Computed values

Calculations on tetragonal LaNi2P2 (space group I4/mmm) with PBEsol+DMFT yield a largest lasting moment of a d shell in the paramagnet of 0.035 μB, a largest instantaneous moment of a d shell of 0.978 μB and a mass enhancement of the quasiparticles of 1.172.
Calculations on Cr6C2N (space group P-31m) with DFT (r2SCAN) yield an energy of formation of -0.1 eV/atom.
Calculations on FeRuO4 (space group P21/c) with hybrid DFT (HSE06) yield a theoretical band gap of 1.3 eV.
With hybrid DFT (HSE06), we obtain for the (001) surface of Ir5Rh4 (space group Immm) (22.8 Å film) a density of states within about 0.2 eV of the Fermi level of 0.873 states/eV per atom.
With hybrid DFT (HSE06), we obtain for rhombohedral YAgS2 (space group R-3m) a theoretical least direct gap of 3.70 eV and a theoretical band gap with spin-orbit coupling of 3.04 eV.
Calculations on tetragonal Ti2VAl (space group P4/mmm) with DFT (r2SCAN) yield a volume of 16 Å³/atom.
With DFT (r2SCAN), we obtain for monoclinic Pd8P2Te (space group C2/m) a shear modulus of 31.0 GPa, a Young's modulus of 86.8 GPa, a Poisson ratio of 0.40, a density of 10.1 g/cm³, a hydrostatic bulk modulus of 142 GPa and a universal anisotropy index of 2.0.
With DFT (r2SCAN), we obtain for cubic LuPu2O4 (space group Fd-3m) a site moments (O) of -0.04 μB.
Calculations on a (310) slab of tetragonal Mo4FeB3 (space group I4/mcm) with DFT (r2SCAN) yield a surface energy of 3.4 J/m2.
Calculations on AgAlSnS4 (space group I-4) with DFT (r2SCAN) yield a lowest optical phonon at the zone centre (negative if imaginary) of 57.58 cm⁻¹.
Calculations on orthorhombic Y3AgS (space group Pnma) with DFT (r2SCAN) yield an energy of formation of -1.0 eV/atom.
Calculations on electrons in rhombohedral Sb2Te2S (space group R-3m) with HSE06 + SOC yield a Seebeck coefficient at 600 K (doping 1e+18 per cm³) of -209 μV/K, a Seebeck coefficient at 600 K (doping 1e+19 per cm³) of -157 μV/K and a Seebeck coefficient at 600 K (doping 1e+20 per cm³) of -90 μV/K.
Calculations on Ga2Se5 (space group C2/m) with r²SCAN+rVV10 yield a bulk modulus of 21 GPa.
Calculations on the CoGa(110)/LiF(100) interface with r²SCAN+rVV10 (remark: this method failed a lab check: work of separation) yield a work of separation of 0.313 J/m².
Calculations on W substituting for Hf in HfTiMoSi6 (space group P2) (1 in 4) with DFT (r2SCAN) yield a density of states within about 0.4 eV of the Fermi level of 0.276 states/eV per atom.
With r²SCAN+D4, we obtain for delta-TaN a volume of 11 Å³/atom. In experiments on TaN (P6/mmm), the volume is 11.31 Å³/atom (diffraction).
Calculations on a (010) slab of monoclinic Zn2GeAs3 (space group Cc) (outermost layer Zn2As2, subsurface ZnGeAs2 and, on the other side, outermost layer ZnGeAs2, subsurface ZnGeAs2) with DFT (r2SCAN) yield a mean surface energy of 0.65 J/m² and a mean tensile surface stress averaged over directions of 0.3 N/m.
With TM, we obtain for Hf3Co2Au3 (space group P-62m) a density of states within about 0.4 eV of the Fermi level of 0.650 states/eV per atom.
Calculations on the V_{Al} defect in monoclinic Ga3AlN4 (space group Cm) (in the growth environment that most promotes this defect) with r²SCAN with HSE06 band edges yield a formation energy with Fermi level in mid gap of 6.98 eV.
Calculations on amorphous Al47Y41Si12 oxide with DFT (r2SCAN) (remark: a learned potential made the glass) yield a formation energy of -3.385 eV/atom.
Calculations on monoclinic LiUF4 (space group C2/c) with r²SCAN+U yield a mean Bader basin volume (Li) of 3.1 Å³, a mean Bader basin volume (U) of 18.6 Å³ and a mean Bader basin volume (F) of 15.1 Å³.
Calculations on holes in In4GeS3 (space group I4/mmm) with HSE06 + SOC yield a Seebeck coefficient at 600 K (doping 1e+18 per cm³) of -5 μV/K, a Seebeck coefficient at 600 K (doping 1e+19 per cm³) of -5 μV/K, a Seebeck coefficient at 600 K (doping 1e+20 per cm³) of -5 μV/K and a Seebeck coefficient at 600 K (doping 1e+21 per cm³) of -7 μV/K.
Calculations on 1L-PtSSe/1L-HfSe2 with HSE06 with r²SCAN's spin-orbit shift yield a theoretical lower sheet's gap of 1.132 eV and a theoretical upper sheet's gap of 2.111 eV.
Calculations on monoclinic Ru4Bi7Pb (space group Cm) with hybrid DFT (HSE06) yield a theoretical band gap of 0.0 eV.
With r²SCAN+rVV10 with HSE06 band edges, we obtain for InS(101)/LiRhO2(0001) a valence offset (film less substrate) of 0.542 eV and a conduction offset (film less substrate) of -0.953 eV.
With DFT (r2SCAN), we obtain for KTiHF6 (space group P1) an energy above hull of 30 meV/atom, a cohesive energy of 4.60 eV/atom and a density of 2.58 g/cm³.
With r²SCAN+rVV10, we obtain for triclinic C13H18N4S (space group P-1) a bulk over shear modulus of 2.76, a longitudinal sound speed of 3.45 km/s, a transverse sound speed of 1.71 km/s, a mean sound speed of 1.92 km/s, a Debye temperature of 274 K and a minimum lattice thermal conductivity of 0.88 W/(m K).
With DFT (r2SCAN), we obtain for orthorhombic Th(SeO3)2 (space group Pna2_1) a nearest neighbours (Se–O) of 1.68 Å and a nearest neighbours (Th–O) of 2.32 Å.
With DFT (r2SCAN), we obtain for the 119Sn Mössbauer spectrum of tetragonal LaPdAgSn2 (space group I-4m2) an isomer shift against CaSnO3 or SnO2 (Sn) of 1.76 mm/s, a quadrupole splitting (Sn) of -0.82 mm/s, a field gradient Vzz (Sn) of 9.77 ×10²¹ V/m² and a field gradient's asymmetry (Sn) of 0.22.
With hybrid DFT (HSE06), we obtain for cubic In3AlO6 (space group Ia-3) a theoretical least direct gap of 3.23 eV and a theoretical band gap with spin-orbit coupling of 3.09 eV.
Calculations on trigonal Cs2K4Pd3C6 (space group P31m) with DFT (r2SCAN) yield a lattice thermal conductivity along a at 300 K by the Boltzmann equation in r2SCAN of 0.70 W/(m K), a lattice thermal conductivity along b at 300 K by the Boltzmann equation in r2SCAN of 0.70 W/(m K), a lattice thermal conductivity along c at 300 K by the Boltzmann equation in r2SCAN of 6.89 W/(m K), a free path beyond which half of the heat is carried at 300 K by the Boltzmann equation in r2SCAN of 9.9 nm, a mean lattice thermal conductivity with one isotope of each element at 300 K by the Boltzmann equation in r2SCAN of 2.81 W/(m K) and a share of the heat-carrying phonons' scattering that is by four-phonon collisions at 300 K by the Boltzmann equation in r2SCAN of 21.5 %.
With HSE06 + SOC, we obtain for electrons in orthorhombic SrAlH5 (space group Pbcm) a highest power factor over relaxation time (300 K) of 4.6 ×10¹⁰ W/(m K² s) and a highest power factor over relaxation time (600 K) of 13 ×10¹⁰ W/(m K² s).